PBEsol+DMFT predicts that cubic TaTi3N in Pm-3m has an electronic heat capacity coefficient γ of 7.330 mJ/(mol K²).
DFT-r2SCAN gives tetragonal In6ScEu in P4/mmm an energy above hull of 0.0 meV/atom, a cohesive energy of 3.02 eV/atom, a states at Fermi level of 0.47 per eV per atom, an unenhanced Sommerfeld coefficient of 8.88 mJ/(mol K²) and a density of 7.59 g/cm³.
DFT-r2SCAN gives cubic GaCuAu2 in Fm-3m an energy above hull of 55 meV/atom, a cohesive energy of 3.48 eV/atom, a states at Fermi level of 0.27 per eV per atom, an unenhanced Sommerfeld coefficient of 2.48 mJ/(mol K²), a density of 14.22 g/cm³ and a formation energy with spin-orbit coupling of -0.090 eV/atom.
PBEsol+DMFT predicts that a (001) film of TiIn (about 10 Å thick ({10-10} on the underlying hexagonal axes)) has an electronic heat capacity coefficient γ of 12.106 mJ/(mol K²).
DFT-r2SCAN gives Hf3Zr3FeGa2 in P-62m an energy above hull of 35 meV/atom, a cohesive energy of 5.52 eV/atom, a states at Fermi level of 1.10 per eV per atom, an unenhanced Sommerfeld coefficient of 23.31 mJ/(mol K²), a density of 9.45 g/cm³ and a formation energy with spin-orbit coupling of -0.357 eV/atom.
r²SCAN+U predicts that rhombohedral OsNiSr2O6 in R-3 has an energy above hull of 0.0 meV/atom, a states at Fermi level of 0.44 per eV per atom, an unenhanced Sommerfeld coefficient of 10.4 mJ/(mol K²), a density of 7.10 g/cm³ and a formation energy with spin-orbit coupling of -2.168 eV/atom.
DFT-r2SCAN gives Pt2Ga a volume change on forming from the elements of -10.1 %, a heat of formation of -165.9 kJ/mol and an energy above competing phases of -6.3 kJ/mol.
As measured, PdTe2 (C6, P-3m1) has a band gap of 0 eV (a metal, no gap). As measured, PdTe2 (P-3m1) has a Sommerfeld coefficient of 6 mJ/(mol K²) (from 0.4 to 3 K, from the normal state's heat capacity, on a single crystal). PBEsol+DMFT at 600 K with a fixed double counting, paramagnetic gives cubic palladium ditelluride in Pa-3 (double counting: fixed, bands: pbesol, kelvin: 600) a paramagnet's gap by DMFT of 0.0 eV, a mass enhancement by DMFT of 1.00, an electronic heat capacity coefficient γ by DMFT, per formula unit of 4.5 mJ/(mol K²), a paramagnet's largest lasting local moment along one axis by DMFT of 0.05 μB and a largest instantaneous local moment along one axis by DMFT of 0.79 μB.
r²SCAN+rVV10 predicts that amorphous Si73H27 at 2.068 g/cm³ (remark: a learned potential made the glass) has a vibrational entropy at 300 K of 2.04 k_B per atom and a zero-point energy of 99.1 meV/atom.
DFT-r2SCAN gives hexagonal NiLaSb in P-6m2 an energy above hull of 69 meV/atom, a cohesive energy of 4.66 eV/atom, a states at Fermi level of 0.55 per eV per atom, an unenhanced Sommerfeld coefficient of 3.87 mJ/(mol K²), a density of 7.40 g/cm³ and a formation energy with spin-orbit coupling of -0.954 eV/atom.
DFT-r2SCAN predicts that SrAg2In2 in Pnma has an energy above hull of 25 meV/atom, a cohesive energy of 2.81 eV/atom, a states at Fermi level of 0.50 per eV per atom, an unenhanced Sommerfeld coefficient of 5.85 mJ/(mol K²) and a density of 7.02 g/cm³.
PBEsol+DMFT predicts that orthorhombic dititanium trisulfide (Ti2S3) in Immm has an electronic heat capacity coefficient γ of 7.850 mJ/(mol K²).
In the lab, PtAl2 (Fm-3m) shows a formation enthalpy of -252 kJ/mol, or -0.8706 eV/atom (quoted from the de Boer and Pretorius compilations). In the lab, PtAl2 (Fm-3m) shows a density of 7.963 g/cm³ (X-ray). DFT-r2SCAN predicts that orthorhombic platinum dialuminide (PtAl2) in Pnma has an energy above hull of 102 meV/atom, a cohesive energy of 5.15 eV/atom, a states at Fermi level of 0.27 per eV per atom, an unenhanced Sommerfeld coefficient of 1.92 mJ/(mol K²), a density of 8.93 g/cm³ and a formation energy with spin-orbit coupling of -0.854 eV/atom.
r²SCAN+rVV10 predicts that an amorphous solid of 10.0% Ga, 15.0% Ge, 75.0% Se by atoms (remark: a learned potential made the glass) has a vibrational entropy at 300 K of 4.91 k_B per atom and a zero-point energy of 27.4 meV/atom.
DFT-r2SCAN gives tetragonal Ga3Pd12Mo in P4/mmm an energy above hull of 38 meV/atom, a cohesive energy of 4.33 eV/atom, a states at Fermi level of 0.58 per eV per atom, an unenhanced Sommerfeld coefficient of 21.8 mJ/(mol K²) and a density of 11.15 g/cm³.
DFT-r2SCAN predicts that a-Ni50W24Ta14B12 (remark: a learned potential made the glass) has a vibrational entropy at 300 K of 3.72 k_B per atom and a zero-point energy of 39.2 meV/atom.